Computed values

Compound; Space group; observed; Theory; Formation enthalpy [eV atom⁻¹]
Ca3PtGe3; C2/m, monoclinic; -; r2SCAN meta-GGA; -0.9
Sr2RhZn3Sn4; P-4m2, tetragonal; -; r2SCAN meta-GGA; -0.4
Pd5AgSe; P4/mmm, tetragonal; -; r2SCAN meta-GGA; -0.2
Lu4O4HF3; Pm, monoclinic; -; HSE06 hybrid DFT; -3.6
TlBa2ReN4; P21/m, monoclinic; -; r2SCAN meta-GGA; -0.8
hexagonal lanthanum oxide; P-3m1, trigonal; formation enthalpy = -1792 kJ/mol (powder, 298.15 K, assessed combustion and solution calorimetry); r2SCAN meta-GGA; -3.7
magnesium germanium arsenide; Pna21, orthorhombic; -; r2SCAN+D3(BJ); -0.3
WHfS4; P-6m2, hexagonal; -; r2SCAN+D3(BJ); -1.2
Mg2HfZrRh2Ga2; P-4m2, tetragonal; -; DFT (PBEsol); -0.5
Ge2WO7; P21/c, monoclinic; -; r2SCAN+rVV10; -2.0
VSbO5; P-1, triclinic; -; r2SCAN meta-GGA; -2.0
aluminum iodide; P21/c, monoclinic; formation enthalpy = -313.8 kJ/mol (298.15 K, evaluated thermochemical table); r2SCAN+rVV10; -0.7
Li4WO5; I4, tetragonal; -; r2SCAN meta-GGA; -2.4
HfZrP2S2; Imm2, orthorhombic; -; PET-MAD-S 1.6 (machine-learned potential); -1.5
CsH2As; C2, monoclinic; -; RPA@r2SCAN; -0.3
Ru7Al2; P-3m1; -; PET-OMat-S (machine-learned potential); 0.0
Ag3AuI8; C2/m; -; r2SCAN+rVV10; -0.1
C24H23NO5S; P1, triclinic; -; r2SCAN+rVV10; -0.2
CoNi3Cu6; C2; -; SevenNet-0 (machine-learned potential); 0.0
Ba2PdZn3; Fmmm, orthorhombic; -; r2SCAN meta-GGA; -0.4
TlCuScF6; C2, monoclinic; -; r2SCAN meta-GGA; -2.9
K2RhAgH6; P-3m1, trigonal; -; r2SCAN meta-GGA; -0.3
YbCmS3; Cmcm, orthorhombic; -; r2SCAN meta-GGA; -2.2
RbSb(PO4)2; P-3, trigonal; -; r2SCAN meta-GGA; -2.2
Li10Au3Ge3Te2; R3m; -; r2SCAN meta-GGA; -0.7
CaNiSi2; Cmcm, orthorhombic; -; r2SCAN+rVV10; -0.6
Pr3Ga3Ge2O10S3; P-62c, hexagonal; -; LAK; -2.4
BiZr4Te3; P-6m2; -; r2SCAN meta-GGA; -0.8
Pb2MgSeTe2; I4/mmm, tetragonal; -; PET-OMat-S (machine-learned potential); -0.6
Ta5Ge3; I4/mcm; -; PET-MAD (a learned potential that was trained on r2SCAN), at its own relaxed structure and not DFT's; -0.4
Ca3V2O7; Cmc21, orthorhombic; -; r2SCAN+U; -3.0
BaIr2O6; R3, rhombohedral; -; r2SCAN meta-GGA; -1.4